Computed values

TaCu2Zn in P4/mmm | r2SCAN | volume: 13.6 Å³/atom
β-BaHfP2O8 | HSE06 | volume: 15.0 Å³/atom
Hf4CuZn3 in P4/mmm | PET-OMAD-S (machine-learned potential) | volume: 17.1 Å³/atom
NbV2B4 in Immm | r2SCAN | volume: 9.1 Å³/atom
Sr3Sc2O6 in I4/mmm, (001) in-plane biaxial strain of +1.2% | r2SCAN | volume: 15.3 Å³/atom
Nb5Mo3 in P4/mmm | WC | volume: 16.6 Å³/atom
V2Mn3Al in Cmmm, ε_[100] = +1.6%, uniaxial | PBEsol (remark: doubtful) | volume: 11.8 Å³/atom
Na4YNp3Se8 in R-3m | r²SCAN+rVV10 | volume: 26.3 Å³/atom
ordered Ge0.75Si0.25 in P-4m2, at 4 GPa | GFN1-xTB (tight binding) | volume: 22.6 Å³/atom
IrCuAl6 in P4/mmm | PET-MAD-S 1.6 (machine-learned potential) | volume: 14.2 Å³/atom
InGeTe2 in R-3m | HSE06 | volume: 28.1 Å³/atom
Cu3Au-type HfPt3 | vdW-DF2 | volume: 17.8 Å³/atom [experiment: HfPt3 (P63/mmc): volume = 15.83 Å³/atom (diffraction)]
YCrO3 (yttrium chromite) in Pnma | r²SCAN+U | volume: 10.9 Å³/atom
NpTa2N4 in Cmcm | r2SCAN | volume: 11.9 Å³/atom
cristobalite-type boron arsenate, (110) in-plane biaxial strain of -1.2% | r2SCAN | volume: 11.3 Å³/atom [experiment: unstrained BAsO4 (I-4): volume = 11.26 Å³/atom (diffraction)]
Ho2Co2GeC in Immm | r2SCAN | volume: 16.6 Å³/atom
Sc2Cu6Zn in P-3m1 | r2SCAN | volume: 14.3 Å³/atom
Cd6SSe4Te in Cm, at 4.5 GPa | r2SCAN | volume: 22.2 Å³/atom
CoNiCuGa in F-43m | r2SCAN | volume: 11.6 Å³/atom
Hf2Ag3Au in P4mm | r2SCAN | volume: 18.4 Å³/atom
ZnGaAsS in R3m, (0001) in-plane biaxial strain of +2.25% | PBEsol | volume: 21.7 Å³/atom
Tm3Cu4Sn4 in C2/m | r2SCAN | volume: 19.9 Å³/atom [experiment: volume = 19.97 Å³/atom (diffraction)]
C12H6F2N2O2 in P-1 | r²SCAN+rVV10 | volume: 10.1 Å³/atom [experiment: volume = 10.90 Å³/atom (293 K, diffraction)]
Sr3Al2O6 (tristrontium aluminate) in I4/mmm, (001) in-plane biaxial strain of -0.8% | rigid-ion Morse (force field) | volume: 12.9 Å³/atom
Pt2CuAl in Fm-3m | LDA | volume: 13.3 Å³/atom
Ta2Co21B6 in Fm-3m | r2SCAN | volume: 9.8 Å³/atom
MgZnO2 in Cm, -1.6% biaxial strain in the (001) plane | PBEsol | volume: 11.7 Å³/atom
thortveitite-type manganese(II) pyrophosphate | r2SCAN | volume: 11.4 Å³/atom [experiment: volume = 11.45 Å³/atom (diffraction)]
ordered Zn0.25Cd0.25Hg0.5Se0.25S0.5Te0.25 in Pm | PET-OMat-S (machine-learned potential) | volume: 28.2 Å³/atom
Sc6PdIn5 in Cmmm | r2SCAN | volume: 21.5 Å³/atom
GaAl4N5 in I-4, at 10 GPa | r2SCAN | volume: 10.1 Å³/atom
NaBa2ReO6 in Fm-3m | r2SCAN | volume: 14.3 Å³/atom [experiment: volume = 14.18 Å³/atom (diffraction)]